Calculated properties

Co-Mo compound CoMo in Pm-3m, No. 221 by DFT-PBE (remark: doubtful) -> ⟨vF⟩ 3.380 10⁵ m/s
Ag2Cd in R-3m, on the lattice of Ag2In by DFT (r2SCAN) (remark: doubtful) -> ⟨vF⟩ 12.10 10⁵ m/s
titanium germanide (TiGe) in P6_3/mmc, No. 194 by SCAN (remark: doubtful) -> ⟨vF⟩ 2.824 10⁵ m/s
hcp Re in P63/mmc, -2.4% biaxial strain in the (0001) plane by revPBE (remark: doubtful) -> ⟨vF⟩ 5.928 10⁵ m/s
L12 LuAl3 in Pm-3m, No. 221 by DFT-PBEsol (remark: doubtful) -> ⟨vF⟩ 7.850 10⁵ m/s
niccolite (nickel monoarsenide) by DFT-PBE (remark: doubtful) -> ⟨vF⟩ 5.432 10⁵ m/s
CsCl-type PdCu, (110) biaxial strain, ε∥ = +3%, ε⊥ = 0 by DFT (LDA) -> ⟨vF⟩ 3.698 10⁵ m/s
titanium in P6/mmm, No. 191 by LAK -> ⟨vF⟩ 1.947 10⁵ m/s
L12 PdCu3 by DFT-PBE (remark: doubtful) -> ⟨vF⟩ 6.283 10⁵ m/s
B2 ScCu by DFT (r2SCAN) (remark: doubtful) -> ⟨vF⟩ 5.403 10⁵ m/s
metallic silver in Fm-3m, No. 225, under 1.5 GPa by DFT-PBE -> ⟨vF⟩ 14.24 10⁵ m/s, ħω_p (directional average) 9.292 eV, ρ0λ averaged over transport directions 8.264 10⁻¹⁶ Ω m²; vs measured: Ag (Fm-3m) at ambient pressure: plasma energy = 9 eV
cubic rhenium(VI) oxide, -2% (111) biaxial strain by DFT (r2SCAN) -> ⟨vF⟩ 9.060 10⁵ m/s, ħω_p (directional average) 5.960 eV, intraband plasma frequency ωp (E ∥ ab) 5.903 eV, ħω_p,c 6.072 eV, ρ0λ averaged over transport directions 12.71 10⁻¹⁶ Ω m², basal-plane ρλ 12.84 10⁻¹⁶ Ω m²; vs measured: ReO3 (Pm-3m): plasma energy = 5.5 eV (by Drude analysis of optical data, on a bulk sample); unstrained ReO3 (Pm-3m): plasma energy = 5.5 eV
hexagonal close-packed zinc metal, +2.4% (0001) biaxial strain by DFT-PBEsol (remark: doubtful) -> ⟨vF⟩ 12.18 10⁵ m/s
lanthanum aluminum silicide (LaAlSi) in P-6m2, No. 187 by optB88-vdW -> ⟨vF⟩ 4.090 10⁵ m/s
elemental barium in Im-3m, No. 229, under 4.5 GPa by DFT (LDA) -> ⟨vF⟩ 5.331 10⁵ m/s, ħω_p (directional average) 4.769 eV, ρ0λ averaged over transport directions 13.69 10⁻¹⁶ Ω m²
L12 Ag3Au in Pm-3m, on the lattice of Ag3In by WC -> ⟨vF⟩ 10.23 10⁵ m/s
Al2Sn in Fm-3m by DFT-PBEsol -> ⟨vF⟩ 7.998 10⁵ m/s
zinc iron silicide (Zn2FeSi) in Fm-3m, No. 225, under 12 GPa by DFT (r2SCAN) (remark: doubtful) -> ⟨vF⟩ 5.453 10⁵ m/s
Ni-Ag-Cu compound NiAgCu2 in P4/mmm, No. 123 by DFT-PBE (remark: doubtful) -> ⟨vF⟩ 4.502 10⁵ m/s
gold silver antimonide (AuAg2Sb) in P3m1, No. 156 by DFT (LDA) (remark: doubtful) -> ⟨vF⟩ 11.39 10⁵ m/s
La-Pb compound LaPb3 in Pm-3m, No. 221, under 2 GPa by r2SCAN+D3(BJ) (remark: doubtful) -> ⟨vF⟩ 5.649 10⁵ m/s
LaIn3 in Pm-3m by vdW-DF-C09 (remark: doubtful) -> ⟨vF⟩ 6.906 10⁵ m/s
AuCu3-type YIn3 in Pm-3m, No. 221, under 6 GPa by DFT-PBEsol (remark: doubtful) -> ⟨vF⟩ 6.778 10⁵ m/s
hcp elemental magnesium in P6_3/mmc, No. 194 by DFT-PBE (remark: doubtful) -> ⟨vF⟩ 9.203 10⁵ m/s
D022 VAl3 in I4/mmm, +1.5% uniaxial strain along [110] by DFT (r2SCAN) -> ⟨vF⟩ 2.224 10⁵ m/s, E(ε) − E(0) 3.038 meV atom⁻¹, longitudinal stress in uniaxial tension (+) or compression (−) 4.393 GPa
Ge1 Ir2 Si1 in Fm-3m, No. 225 by DFT-PBEsol -> ⟨vF⟩ 3.254 10⁵ m/s, DOS spin polarization near EF -6.82 %, largest atomic spin magnetic moment 0.137 μ_B, ħω_p (directional average) 6.877 eV, ρ0λ averaged over transport directions 6.074 10⁻¹⁶ Ω m²
Ti-Mo-Cu compound TiMoCu2 in P-6m2, No. 187 by DFT (r2SCAN) (remark: doubtful) -> ⟨vF⟩ 3.105 10⁵ m/s
cadmium tin sulfide (CdSnS2) in P-4m2, No. 115, keeping the CdZnS2 lattice by rev-vdW-DF2 -> ⟨vF⟩ 3.112 10⁵ m/s
Heusler TiRu2Al in Fm-3m, on the lattice of WRu2Al by DFT (r2SCAN) -> ⟨vF⟩ 3.401 10⁵ m/s
L12 trinickel silicide, +1.6% uniaxial strain parallel to [111] by DFT (LDA) -> ⟨vF⟩ 1.690 10⁵ m/s, E(ε) − E(0) 3.037 meV atom⁻¹, longitudinal stress in uniaxial tension (+) or compression (−) 5.877 GPa
lanthanum monotelluride in P6_3/mmc, No. 194 by LDA (VWN) (remark: doubtful) -> ⟨vF⟩ 3.652 10⁵ m/s
hafnium titanium nitride (HfTiN2) in P-6m2, No. 187 by DFT (LDA) (remark: doubtful) -> ⟨vF⟩ 4.260 10⁵ m/s